At the GW (G0W0 from r2SCAN) level, monoclinic magnesium dimolybdate in P2$_{1}$/c shows a computed E$_{g}$^dir of 6.38 eV, a quasiparticle renormalization factor Z at the VBM of 0.75, a Z$_{CBM}$ of 0.80, a bandgap calculated with spin–orbit coupling (SOC) of 6.38 eV and a computed minimum direct band gap with spin-orbit coupling of 6.38 eV.
At the r2SCAN+U level, orthorhombic Ca$_{3}$Cr$_{2}$O$_{7}$ in Cmc2$_{1}$ shows an elastic constant C$_{11}$ of 266 GPa, an elastic constant C$_{12}$ of 134 GPa, an elastic constant C$_{13}$ of 113 GPa, an elastic constant C$_{22}$ of 258 GPa, an elastic constant C$_{23}$ of 109 GPa and an elastic constant C$_{33}$ of 250 GPa.
According to r2SCAN + SOC, monoclinic KBeH$_{3}$ in P2$_{1}$/c has a spin splitting ΔE$_{VB}$ of 0.00 meV, a spin-splitting parameter α of the valence band of 0.00 eV Å, a conduction-band spin splitting of 0.00 meV and a spin-splitting strength α in the conduction band of 0.00 eV Å.
At the r2SCAN level, MgHf4InN2 in P-6m2 (remark: metallic, and in good metals electrons carry most of the heat) shows a Wiedemann–Franz estimate of κ$_{e}$ at room temperature of 15 W/mK, a Pugh's ratio B/G of 1.55, a v$_{l}$ of 4.84 km s⁻¹, a v$_{t}$ of 2.85 km s⁻¹, a mean sound velocity v$_{m}$ of 3.16 km s⁻¹, a T$_{D}$ of 366 K and a minimum lattice thermal conductivity κ$_{min}$ of 0.89 W/mK.
According to HSE06, monoclinic calcium magnesium silicide in P2$_{1}$/m has a computed band-gap energy of 0.46 eV. When CaMgSi (Pnma) is measured, the band gap is 0.26 eV (photoemission).
According to r2SCAN+rVV10, tetragonal NaPb$_{2}$F$_{5}$ in I4/mmm has a cell volume per atom of 16.3 Å^3/atom.
At the r2SCAN with HSE06 band edges level, Ge vacancy in Ag2MgGeO4 in I-4 (remark: further charges may be stable) shows a relaxation energy E$_{rel}$ (electron capture, initial charge +1) of 0.45 eV, a mean phonon energy of the q → q − 1 electron-capture transition with q = +1 of 29 meV and a photoluminescence linewidth at room temperature for recombination of a conduction-band electron with the defect in charge state +1 of 0.38 eV.
According to LDA, the tetragonal CsKPdH$_{2}$(110) surface in I4mm (6.0 Å film) has a surface EA of 1.25 eV.
At the r2SCAN level, cubic Ca$_{6}$PtO$_{8}$ in Fm-3m shows an electron DOS mass m$_{de}$ of 1.7 m_0, an effective density of states at the conduction band edge at room temperature of 5.4e+19 per cm³, an E$_{CB2}$ − E$_{CB1}$ of 0.84 eV, an effective mass of a hole (m*$_{h}$) of 2.6 m_0, a m$_{dh}$* of 11 m_0 and a N$_{V}$ (300 K) of 9.3e+20 per cm³.
At the r2SCAN+rVV10 level, P substituting for O (next to 1 Ga) in Ca2MnGaO5 in Cm (1 in 20) shows an electronic density of states near the Fermi level (within about 0.4 eV) of 0.073 states/eV per atom, a spin polarization near the Fermi level of 97.91 %, a total spin magnetic moment of the cell of 15 Bohr magnetons and a highest spin magnetic moment among all atomic sites of 3.523 Bohr magnetons.
At the r2SCAN level, trigonal La$_{6}$Ge$_{2}$RuS$_{14}$ in P3 shows a static relative permittivity of 16.3.
According to r2SCAN, monoclinic Mg$_{4}$Pd$_{2}$In$_{3}$ in C2/m has a cell volume per atom of 20.1 Å^3/atom.
According to r2SCAN + SOC, p-type conduction in tetragonal Ga$_{4}$GeSb$_{2}$Te in I-42m (remark: The undoped crystal's own electrons and holes change the coefficient by 10 μV/K or more up to 10¹⁸ per cm³ at 600 K and up to 10¹⁹ at 900 K, and the second set's often at heavier doping and lower temperature too. Those values, of which some even have their sign reversed, hang on the gap, and on giving electrons and holes the same relaxation time. r2SCAN usually makes a gap too narrow. HSE06 gives these bands a gap of 0.74 eV) has a maximum PF/τ at room temperature of 5.1 ×10¹⁰ W/(m K² s), a maximum PF/τ at 600 K of 19 ×10¹⁰ W/(m K² s) and a maximum PF/τ at 900 K of 40 ×10¹⁰ W/(m K² s).
At the r2SCAN level, hexagonal BaAg$_{2}$ in P6/mmm shows a temperature coefficient of resistance (TCR) at room temperature of 0.34 % per K, a specific electrical resistance at 77 K of 3.2 μΩ·cm, a 8 nm wire resistivity at room temperature along the best of three axes of 29 μΩ·cm, a current-weighted electron mean free path at room temperature of 17 nm, a transport relaxation time τ$_{tr}$ (Drude model, 300 K) of 21 fs and a Wiedemann–Franz estimate of κ$_{e}$ at room temperature of 52 W/mK.
At the r2SCAN level, rhombohedral LaCu$_{2}$Al in R-3m shows a mean Bader basin volume V$_{Bader}$ of La of 24.5 Å3, a mean Bader basin volume V$_{Bader}$ of Cu of 20.5 Å3 and a mean Bader basin volume V$_{Bader}$ of Al of 13.8 Å3.
At the r2SCAN level, orthorhombic SrPF in Cmcm shows a mean Bader basin volume V$_{Bader}$ of Sr of 17.0 Å3, a mean Bader basin volume V$_{Bader}$ of P of 26.6 Å3 and a mean Bader basin volume V$_{Bader}$ of F of 13.9 Å3.
At the r2SCAN+U level, Na6Ni3MnSb2O12 in P2 shows a ΔE$_{hull}$ of 4 meV/atom, a volumetric mass density of 5.04 g/cm³ and a formation energy E$_{f}$ calculated with spin–orbit coupling (SOC) of -1.780 eV atom⁻¹.
At the r2SCAN level, antifluorite dipotassium oxide shows a cell volume per atom of 21.5 Å^3/atom. Experiment gives it a volume of 22.22 Å³/atom (diffraction).
At the r2SCAN level, monoclinic Sr$_{3}$CaMg in C2/m shows a net magnetization of 0.00 μ_B/atom.
According to r2SCAN+U, triclinic AgMn(PO$_{4}$)$_{2}$ in P-1 (remark: Some of its fitted couplings may be false, so none of these values can be relied on) has a ⟨μ$_{spin}$(Mn)⟩ including induced moments of 2 Bohr magnetons.
At the PBEsol+DMFT level, a neutral vacant Fe site (Va$_\text{Fe}$) in cubic TiVFeCo in F-43m (32-atom cell) shows a largest persistent d-electron local moment in the paramagnet of 0.821 Bohr magnetons and a largest instantaneous d-shell magnetic moment of 2.098 Bohr magnetons.
At the r2SCAN level, orthorhombic HfNiPdPt in Pmmm shows an electric field gradient V$_{zz}$ at Ni of -2.99 ×10²¹ V/m² and an EFG asymmetry parameter η at the Ni site of 0.00.
At the r2SCAN, with independent particles level, CaC2-type lanthanum dicarbide (gap: HSE06) shows a thickness giving an optical density (OD) of 3 at a wavelength of 193 nm of 108 nm, a film refractive index at 193 nm of 2.28 and a k$_{film}$(193 nm) of 0.96.
At the r2SCAN level, orthorhombic SrAg$_{3}$In in Imma shows an ε$_{2}$ at 3 eV excluding the intraband (Drude) term of 4.4 and an ε$_{2}$ at 5 eV excluding the intraband (Drude) term of 3.6.